crystal & symmetry & system & functional & remark & calculated VBM–CBM gap [eV] & experiment \\
\hline
blue gold (AuIn₂) & - & [111] axis strained uniaxially by -1.5% & HISS & - & 0.00 & unstrained AuIn2 (Fm-3m): band gap 0 eV (a metal, no gap) \\
AuSbAs & P2₁3 & under 4 GPa pressure & HSE06 & - & 0.00 & - \\
chalcopyrite LiInSe₂ & I-42d & - & r²SCAN+rVV10 & - & 2.11 & LiInSe2 (Pna21): band gap 2.8 eV (295 K, optical absorption) \\
Fe13O14 & R-3 & - & r²SCAN+U & - & 0.00 & - \\
CuZnSi₄O₁₀ & P4/ncc & - & HSE06 & - & 4.37 & - \\
K₃LuSi₃O₉ & Pmn2₁ & - & r2SCAN & - & 4.47 & - \\
Sr₂GaMoO₆ & P2₁/c & - & HSE06 & - & 1.49 & - \\
W₂Si₃As₃S₄ & P-6 & - & HSE06 & - & 1.50 & - \\
YCd₄O(BO₃)₃ & Cm & - & rev-vdW-DF2 & - & 2.05 & - \\
Ir5Co4 & I4/mmm & (100) surface, 7.8 Å film & optB88-vdW & not the ground state & 0.00 & - \\
Hf₄ZrTiN₄O₆ & Cm & - & PBEsol+DMFT & - & 2.98 & - \\
Mg₃ZnTe₄ & P-43m & - & r²SCANh & - & 2.93 & - \\
CaNiP₂O₇ & P-1 & - & HSE06 & - & 5.50 & - \\
Ca₂Nb₂O₇ & P-1 & - & HSE06 & - & 5.57 & Ca2Nb2O7 (phase not stated): band gap 4.3 eV (powder) \\
MgZnSn & P6₃/mmc & cell parameters taken from MgZnGe & HSEsol & - & 0.00 & - \\
Ru2Hf2C3 & C2/m & +2.25% uniaxial strain along [001] & PBEsol+DMFT & - & 0.00 & - \\
HfRu₃C & Pm-3m & - & r2SCAN & - & 0.00 & - \\
BaCo₂Si & P6₃/mmc & (0001) plane strained biaxially by -1.2% & r2SCAN & - & 0.00 & - \\
perovskite BaHfS₃ & - & - & HSE06 & - & 1.67 & - \\
FePdBr4 & I-4 & - & HSE06 & - & 2.34 & - \\
Cd₄SeS₃ & P-43m & - & HSE06 & - & 1.94 & - \\
SrCa₄CdSe₆ & C2/m & (010) plane strained biaxially by -1.2% & HSE06 & - & 2.93 & - \\
CdNiSnO₄ & Imma & - & HSE06 & - & 2.08 & - \\
Li2ZnGe & F-43m & - & r2SCAN & - & 0.29 & - \\